formula	space group	case	functional	computed band-gap energy [eV]	experiment
InGaSSe$_{2}$	P3m1	-	r2SCAN	0.00	-
Hf$_{2}$Co$_{2}$Cu	P4/mbm	cell parameters taken from Hf$_{2}$Co$_{2}$Au	PBEsol	0.00	-
K$_{3}$NaSn$_{3}$Se$_{8}$	P4/nbm	r2SCAN+rVV10 optimized structure	LC-ωPBE	7.11	K3NaSn3Se8 (tetragonal): band gap 2.2 eV
PaSeCl$_{2}$	P2$_{1}$/m	-	HSE06	2.59	-
ScCuSSe	C2/m	-	OFR2	0.89	-
AlGa$_{4}$NSb$_{4}$	R3m	-	HSE06	0.00	-
ZrNi2Sn	P63/mmc	-	vdW-DF-cx	0.00	ZrNi2Sn (Heusler, Fm-3m): band gap 0 eV (a metal, no gap)
Ag$_{2}$Mg$_{3}$I$_{8}$	C2/m	-	r2SCAN+rVV10	3.11	-
KLiTcBr$_{6}$	P-31c	-	HSE06	2.87	-
CH3O3PSn	P21/c	-	HSE06	4.90	-
Sc$_{4}$Pt$_{2}$CuZn	-	(11-20) slab, approx. thickness: 9 Å, orientation: {110} (parent cubic basis), substitution: Ni for outermost Cu	HSE12s	0.00	-
Sc$_{2}$Si$_{4}$O$_{11}$	P-1	-0.8% [100] uniaxial strain	r2SCAN+D3(BJ)	4.71	-
ScAuO$_{2}$	R-3m	-	vdW-DF2	1.55	-
CrCoP$_{2}$	P2$_{1}$/m	-	r2SCAN	0.00	-
Ca3Fe2O5Cl2	I4/mmm	-	HSE06	3.68	band gap 2.08 eV (ellipsometry)
Sr$_{2}$SnS$_{3}$	C2/c	-	HSE06	2.57	-